| formula | space group | theory | bulk modulus [GPa] | experiment |
|---|---|---|---|---|
| LaGa(PO4)2 | P-3, trigonal | r²SCAN | 75 | - |
| Ba2ZnN2 | I4/mmm | r²SCAN | 58 | - |
| Ba2SmSbO6 | Fm-3m, cubic | r²SCAN | 141 | - |
| kawazulite (Bi2Te2Se) | - | r²SCAN | 20 | Bi2Te2Se (alloy, R-3m): bulk modulus = 38.3 GPa (synchrotron powder diffraction) |
| TiRuRhIr | Pmmm | r²SCAN | 280 | - |
| rutile MgF2 | P4_2/mnm, tetragonal | PET-MAD, Reuss's bound at 300 K, on a structure that the potential relaxed and DFT didn't | 98 | bulk modulus = 99.57 GPa (rutile, polycrystal, 298 K, isothermal, ultrasonic pulse) |
| CuGeF6 | P-1, triclinic | r²SCAN | 37 | - |
| Ti3IrRhIn3 | P-6, hexagonal | PET-MAD-S 1.6 (machine-learned potential) | 131 | - |
| CaZn3O4 | R-3m, rhombohedral | GGA-PBEsol | 163 | - |
| Fe3Si4 | C2/m, monoclinic | GGA-PBEsol | 185 | - |
| AuSnSb | P-43m, cubic | r²SCAN | 76 | - |
| Sc3RhGa2AlGe2 | Amm2, orthorhombic | r²SCAN | 112 | - |
| Ca2Ir4Ga3Ge | P-4m2 | r²SCAN | 134 | - |
| Ti6CO2 | P-31m | r²SCAN | 196 | - |
| Ga2BAs3 | Cmc21 | r²SCAN | 89 | - |
| Mg3PdIn | C2/m | r²SCAN | 58 | - |